Computed values

HSE06 with spin–orbit coupling gives n-type carriers in Be$_5$Te$_3$Se$_2$ in I$\bar{4}$m2, #119 a Seebeck coefficient at 900 K (doping 1e+18 per cm³) of -603 μV/K, a Seebeck coefficient at 900 K (doping 1e+19 per cm³) of -406 μV/K, a Seebeck coefficient at 900 K (doping 1e+20 per cm³) of -219 μV/K and a Seebeck coefficient at 900 K (doping 1e+21 per cm³) of -81 μV/K.

r2SCAN gives Pt$_2$Ir$_5$La$_{12}$ in C2/m, #12 a theoretical band gap of 0.00 eV.

r2SCAN predicts that MgCa$_8$N$_4$ in I4/m, #87 has a shear modulus of 23.8 GPa, a Young's modulus of 61.6 GPa, a Poisson ratio of 0.29, a density of 2.30 g/cm³, a hydrostatic bulk modulus of 49.0 GPa and a universal anisotropy index of 2.0.

r2SCAN predicts that Pt$_2$W in I4/mmm, #139 has a volume of 15.3 Å³ per atom.

r2SCAN predicts that PdB$_3$ in P4/mmm, #123 has a volume of 10.0 Å³ per atom.

r2SCAN predicts that GaAg$_2$CsF$_6$ in R$\bar{3}$, #148 has a distance to the next valence band of 0.00 eV.

HSE06 predicts that calcium replacing gallium adjacent to hydrogen in an interstitial position in monoclinic gallium(III) oxide has a transition level above valence band (+1/0) of 0.48 eV and a transition level below conduction band (+1/0) of 3.71 eV.

r2SCAN predicts that Be$_2$KCsBr$_6$ in Cm, #8 has a mean electron effective mass of 0.39 electron masses.

HSE06 gives Ti2ZrMoS8 in P2/m (-1.5% uniaxial strain along [100]) a theoretical band gap of 0.00 eV.

r2SCAN gives Cs$_2$ThN$_6$O$_{18}$ in P2$_1$/c, #14 a volume of 15.0 Å³ per atom. When it is measured, the volume is 14.50 Å³/atom (123 K, diffraction).

SevenNet-l3i5 (machine-learned potential) predicts that AuNiMoTi in P4mm, #99 (remark: doubtful: the cell is unstable against strain in DFT) has a shear modulus (Hill average) of 31.15 GPa, a Young's modulus (Hill average) of 86.99 GPa, an elastic constant C11 of 166.6 GPa, an elastic constant C12 of 134.1 GPa, an elastic constant C13 of 123.4 GPa and an elastic constant C33 of 166.2 GPa.

r2SCAN+rVV10 with HSE06 band edges predicts that the HfO$_2$ (001) [Pbca]/cubic Sc$_2$O$_3$ (100) heterojunction has a valence offset (film less substrate) of -0.70 eV and a conduction offset (film less substrate) of -0.37 eV.

r2SCAN predicts that a dilute Cu impurity in NbScB$_4$ in Immm, #71 (remark: it replaces Sc; with a chemical potential of -3.29 eV for the replaced atom) has a heat of solution from its element of 1.49 eV.

r2SCAN gives Zn$_2$La$_4$O in I4/mmm, #139 a volume of 27.0 Å³ per atom.

r2SCAN+rVV10 gives InHgPSe in R3m, #160 (at 300 K) a lattice thermal conductivity of 1.8 W/(m K), an isotopically pure lattice thermal conductivity of 1.8 W/(m K), a lattice thermal conductivity in 100 nm grains of 1.5 W/(m K), a lattice thermal diffusivity of 1.3 mm²/s, an isochoric heat capacity of 1.44 MJ/(m³ K) and a heat capacity weighted anharmonic linewidth percent of frequency of 4.6.

PBEsol+DMFT predicts that Pd$_9$MnTa$_2$ in P4/mmm, #123 has a largest lasting moment of a d shell in the paramagnet of 4.126 μB and a largest instantaneous moment of a d shell of 4.189 μB.

HSE06 gives PtCs$_2$Sb$_2$ in Cmcm, #63 a theoretical band gap of 1.24 eV.

r2SCAN predicts that Pd$_3$Ba$_4$Si in Pmm2, #25 has a mean interband ε2 from 800 to 2500 nm of 17.

r2SCAN predicts that Zn$_{12}$Ni$_5$Ba$_2$ in R$\bar{3}$m, #166 has an interband ε2 (0.5 eV) of 94, an interband ε2 (0.75 eV) of 52, an interband ε2 (1 eV) of 33, an interband ε2 (1.25 eV) of 27, an interband ε2 (1.5 eV) of 21 and an interband ε2 (2 eV) of 19.

r2SCAN gives Pt$_5$IrNi$_4$ in P4/mmm, #123 an electrons per atom (filled shells, Ni 3d) of 8.7, a band centre from the Fermi level (filled shells, Ni 3d) of -2.04 eV, an electrons per atom (filled shells, Ir 5d) of 7.9, a band centre from the Fermi level (filled shells, Ir 5d) of -3.44 eV, an electrons per atom (filled shells, Pt 5d) of 9.0 and a band centre from the Fermi level (filled shells, Pt 5d) of -3.81 eV.

r2SCAN+rVV10 with HSE06 band edges gives hydrogen in an interstitial position in YPSe$_3$S in P$\bar{1}$, #2 (in the growth that favours it most) (remark: further charges may be stable) a formation energy with Fermi level at valence band top (charge +1) of 0.10 eV, a formation energy with Fermi level at valence band top (charge 0) of 1.70 eV and a formation energy with Fermi level at valence band top (charge -1) of 3.19 eV.

r2SCAN predicts that the (010) surface of MnSnSb in Fmmm (ending in half a plane of Sb over Sn) has a surface energy of 0.33 J/m².

r2SCAN predicts that Al$_2$Ni$_2$Si in Pmmn, #59 has an interband ε2 (3 eV) of 14 and an interband ε2 (5 eV) of 9.4.

r2SCAN+rVV10 shifted to the HSE06 gap predicts that C$_{16}$H$_{15}$N$_3$O$_2$ in Cc, #9 has an onset of direct absorption at 1 per μm of 3.69 eV, a theoretical onset above band gap of 0.15 eV, an onset of direct absorption at 10 per μm of 3.95 eV, a direct absorption at 589 nm of 0.00 per μm and an efficiency of an ideal solar cell 0.5 μm thick by direct absorption of 0.7 %.